ZnFeO2 in C2/m | r²SCAN+U | volume 10.0 Å³ per atom
B2 MgSc | PET-OMAD-S (machine-learned potential) | volume 22.6 Å³ per atom
KBa3 in Fm-3m | optB88-vdW | volume 64.3 Å³ per atom
inverse spinel magnesium indium sulfide in Imma | HSE06 | volume 22.1 Å³ per atom [observed: MgIn2S4 (Fd-3m): volume = 21.80 Å³/atom (diffraction)]
NaYSe2 in R-3m | PBEsol | volume 25.0 Å³ per atom
BaCo3Al2O7 in Cm | r²SCAN+U | volume 12.3 Å³ per atom
Li3Sb in Fm-3m | r2SCAN | volume 17.4 Å³ per atom [observed: volume = 17.64 Å³/atom (diffraction)]
LiF (lithium fluoride) in Fm-3m | PET-OMat-S (machine-learned potential) | volume 8.4 Å³ per atom [observed: volume = 8.17 Å³/atom (diffraction)]
Nb2O5 (niobium pentoxide) in Cm, without spin polarization | r2SCAN | volume 14.7 Å³ per atom [observed: Nb2O5 (C2/c): volume = 11.91 Å³/atom (diffraction)]
TlBr3 (thallium(III) bromide) in R-3m | r²SCAN+rVV10 | volume 30.7 Å³ per atom
ordered Sn0.5Ge0.5Se0.5S0.5 in P21/m | r²SCAN+rVV10 | volume 24.2 Å³ per atom
Sr2MnSbO6 in I4/mmm | r2SCAN | volume 12.5 Å³ per atom
CaBr2 in Fm-3m | PET-OMAD-S (machine-learned potential) | volume 29.1 Å³ per atom [observed: CaBr2 (Pnnm): volume = 32.74 Å³/atom (diffraction)]
rock-salt SrO in Fm-3m, -0.5% biaxial strain in the (111) plane | PET-MAD-S 1.6+D3(BJ) (machine-learned potential) | volume 16.9 Å³ per atom [observed: unstrained SrO (Fm-3m): volume = 17.01 Å³/atom (diffraction)]
LiBi2NbO6 in Pm | SevenNet-0 (machine-learned potential) | volume 17.0 Å³ per atom
AgRhS2 in Fd-3m | r2SCAN | volume 16.9 Å³ per atom
Ba2Mn2SnSb3 in Immm | r2SCAN | volume 31.2 Å³ per atom
InAl2P2As in I-4m2, +1.5% isotropic strain within the (001) plane | PBEsol | volume 23.1 Å³ per atom
δ-aluminum oxyhydroxide in Pmn21 | PBE0 | volume 7.0 Å³ per atom [observed: volume = 7.05 Å³/atom (diffraction)]
Cd3In2Te5Cl2 in Pmma | r²SCAN+rVV10 | volume 33.4 Å³ per atom
cubic diamond (carbon) | PET-OMAD-S (machine-learned potential) | volume 5.6 Å³ per atom [observed: volume = 5.67 Å³/atom (313 K, diffraction)]
Al4PN3 in P-43m | LDA | volume 12.3 Å³ per atom
Na3MoO3F3 in R3 | r2SCAN | volume 13.1 Å³ per atom [observed: volume = 13.31 Å³/atom (diffraction)]
layered lithium cobalt oxide, -0.75% isotropic strain within the (0001) plane | RPBE | volume 8.4 Å³ per atom [observed: unstrained LiCoO2 (R-3m): volume = 8.04 Å³/atom (298 K, diffraction)]
MgOs2O6 in P21/c | r2SCAN | volume 10.7 Å³ per atom
CaMgMo2N4 in P-3m1 | r2SCAN | volume 10.4 Å³ per atom
TlRhO3 in R3c | r2SCAN | volume 11.7 Å³ per atom
ordered Sc0.75In0.25N in R-3m | PET-OMAD-S (machine-learned potential) | volume 11.5 Å³ per atom
fcc aluminum, uniaxially strained by +0.5% along [110] | revPBE | volume 16.4 Å³ per atom [observed: unstrained Al (Fm-3m): volume = 16.60 Å³/atom (diffraction)]
Nd2SbTe3 in P42/nmc | r²SCAN+rVV10 | volume 30.1 Å³ per atom
AlBAs2 in P-4m2 | PBEsol | volume 18.0 Å³ per atom
B1 strontium sulfide | CHGNet 0.3.0 (machine-learned potential) | volume 27.9 Å³ per atom [observed: volume = 27.26 Å³/atom (diffraction)]